NiAs-type CrTe was studied in r²SCAN, where its cell volume per atom equals 23.8 Å³ per atom. In the lab, it shows a volume of 21.31 Å³/atom (diffraction).
ZrPO4 (Cm) (at 600 K) was studied in r²SCAN, where its 50% quantile of the κL-weighted phonon frequency distribution for a 100 nm grain size equals 78 cm-1 and its 90% quantile of the κL-weighted phonon frequency distribution for a 100 nm grain size equals 272 cm-1.
Sr6Ag2Al (Fmmm) was studied in r²SCAN, where its shear modulus of elasticity equals 13.3 GPa, its E equals 32.7 GPa, its Poisson ratio equals 0.23, its mass per unit volume equals 3.70 g/cm3, its bulk modulus B equals 20.3 GPa and its elastic anisotropy (universal index) equals 0.20.
GaMo4S8 (F-43m) (at the r²SCAN equilibrium geometry) was studied in HLE17, where its calculated Eg equals 0.32 eV.
CdSiAsP (I2_12_12_1) was studied in r²SCAN, where its square of the largest thickness-shear coupling factor k equals 0.4 %, its maximum clamped-film piezoelectric constant e31,f equals 0.16 C m⁻² and its highest piezoelectric harvester figure of merit equals 0.2 GPa.
Within r²SCAN, TiPt5Al (P4/mmm) is found to have a plasma energy ħω_p of 4.02 eV, an rms Fermi velocity ⟨v_F²⟩^(1/2) of 5.31 ×10⁵ m/s, an electrical resistivity times electron MFP of 18.6 ×10⁻¹⁶ Ω m², an ωp,min of 2.65 eV, a highest plasma frequency ωp in any direction of 4.56 eV and a resistivity–mean free path product along the best axis of 14.9 ×10⁻¹⁶ Ω m².
CsAg2RuBr8 (P-1) was studied in r2SCAN+rVV10, where its average Bader charge of Cs equals 0.87 e, its average Bader charge of Ag equals 0.54 e, its average Bader charge of Ru equals 1.08 e and its average Bader charge of Br equals -0.38 e.
Hf2Mn7 (C2) was studied in r²SCAN, where its DOS(EF) equals 0.79 per eV per atom.
Within HSE, the point defect Al_i in a-La18.18Si18.18O63.64 (remark: this method missed its lab check; a learned potential made the glass) is found to have a SD of vertical charge transition level from E_VBM across defect sites (q: +2 → +3) of 0.70 eV and a SD of vertical charge transition level from E_VBM across defect sites (q: +1 → +2) of 0.70 eV.
RaLa2ZnS5 (I4/mcm) was studied in r2SCAN+rVV10, where its La 5d electron count per atom (filled states) equals 1.8, its La 4f electron count per atom (filled states) equals 0.2, its occupied La 4f band center relative to the valence band maximum equals -1.44 eV, its Zn 3d electron count per atom (filled states) equals 10, its occupied Zn 3d band center relative to the valence band maximum equals -6.38 eV and its S 3p electron count per atom (filled states) equals 5.0.
Within r²SCAN, Sc6IrO12 (R-3) is found to have a scandium electric field gradient (Vzz) of -5.61 ×10²¹ V/m², a (Vxx − Vyy)/Vzz at the Sc site of 0.48, a Sc quadrupolar coupling constant CQ (absolute value) of 29.9 MHz and a highest-frequency Sc NQR line of 6.25 MHz.
PtGeAs (P2_1/c) was studied in r2SCAN shifted to the HSE06 gap, where its refractive index n (λ → ∞) equals 5.29, its high-frequency relative permittivity equals 28.0, its refractive index at 589 nm equals 4.48, its static electronic birefringence equals 0.582, its Δn(589 nm) equals 0.685 and its direct absorption edge (α = 1 μm⁻¹) equals 0.62 eV.